Calculated properties

Experimentally, TlCl (CsCl structure, Pm-3m) has a smallest direct gap of 3.41 eV (4.2 K, X6+ to X6-). Experimentally, TlCl (Pm-3m) has a band gap of 3.2 eV (single crystal, luminescence excitation spectra). Calculations on rock-salt thallium(I) chloride in Fm-3m with r²SCAN+rVV10 yield a calculated smallest direct band-gap energy Eg,dir of 2.51 eV and a calculated band gap with SOC of 2.29 eV.

Experimentally, BaTiO3 (P4mm) has a smallest direct gap of 3.05 eV (298 K, optical absorption) and a band gap of 3.3 eV (n-type). With GW (G₀W₀@r²SCAN), we obtain for hexagonal BTO a calculated smallest direct band-gap energy Eg,dir of 3.53 eV, a Z factor at the valence band edge of 0.73, a renormalisation factor Z at the conduction-band minimum of 0.75, a calculated band gap with SOC of 3.53 eV and a calculated lowest direct energy gap with spin–orbit effects of 3.53 eV.

Measurements on FeVO4 (P-1) find an optical gap of 2.1 eV. Calculations on ferric vanadate in I-4 with DFT-HSE06 yield a calculated smallest direct band-gap energy Eg,dir of 3.91 eV.

With HSEsol, we obtain for orthorhombic Sr2Si in Pnma a calculated smallest direct band-gap energy Eg,dir of 0.74 eV, a calculated band gap with SOC of 0.74 eV, a ρ of 3.48 g/cm^3 and a ΔE vs. competing phases of -28 meV per atom.

Calculations on C6H8CoO4 in C2/c with DFT-HSE06 yield a calculated smallest direct band-gap energy Eg,dir of 4.48 eV.

With DFT-HSE06, we obtain for BaBe2Ge2O7 in Pmn21 a calculated smallest direct band-gap energy Eg,dir of 6.29 eV and a calculated band gap with SOC of 6.08 eV.

Calculations on KLiNd2Mo4O16 in C2/c with DFT-HSE06 (remark: 4f levels left out) yield a calculated smallest direct band-gap energy Eg,dir of 4.82 eV.

Calculations on ScAsO4·H2O in P-1 with DFT-HSE06 yield a calculated smallest direct band-gap energy Eg,dir of 6.55 eV and a calculated band gap with SOC of 6.52 eV.

Calculations on Li2HgNiF6 in P21/c with r²SCAN+U yield a calculated smallest direct band-gap energy Eg,dir of 2.64 eV and a calculated band gap with SOC of 2.60 eV.

Calculations on Fe15O16 in P1 with DFT-HSE06 yield a calculated smallest direct band-gap energy Eg,dir of 1.51 eV.

Calculations on Na5Al3F14 in P4/mnc with DFT-HSE06 yield a calculated smallest direct band-gap energy Eg,dir of 9.21 eV and a calculated band gap with SOC of 9.18 eV.

Calculations on Li8FeO6 in P-1 with r²SCAN+U yield a calculated smallest direct band-gap energy Eg,dir of 1.06 eV.

When BiTaO4 (P-1) is measured, the band gap is 2.77 eV (powder, UV-visible diffuse reflectance). Calculations on BiTaO4 in Pnna with revTPSS yield a calculated smallest direct band-gap energy Eg,dir of 3.16 eV.

In experiments on FeO (wüstite, Fm-3m), the density is 5.7 g/cm³. Calculations on ferrous oxide in C2/c with DFT-HSE06 yield a calculated smallest direct band-gap energy Eg,dir of 2.29 eV and a ρ of 5.85 g/cm^3.

Calculations on RbZnBP2O8 in P-1 with DFT-HSE06 yield a calculated smallest direct band-gap energy Eg,dir of 7.04 eV and a calculated band gap with SOC of 6.99 eV.

With DFT-HSE06, we obtain for LaY3Sc4O12 in Pm a calculated smallest direct band-gap energy Eg,dir of 6.14 eV and a calculated band gap with SOC of 6.14 eV.